Experimental results

composition & method & unit cell volume [Å³] \\
\hline
Cr5Si3 (Mn5Si3 type, P63/mcm, Z = 2, Nowotny phase) & experiment & 199.4 \\
H7AuC6N4 (P-1, Z = 2, 295 K, diffraction) & experiment & 434.7 \\
C10H6N2O4S (P-1, Z = 2, 293 K, diffraction) & experiment & 507.6 \\
(NH4)2PdBr6 (K2PtCl6 type, cubic, Fm-3m, 68 atoms per cell) & experiment & 1102 \\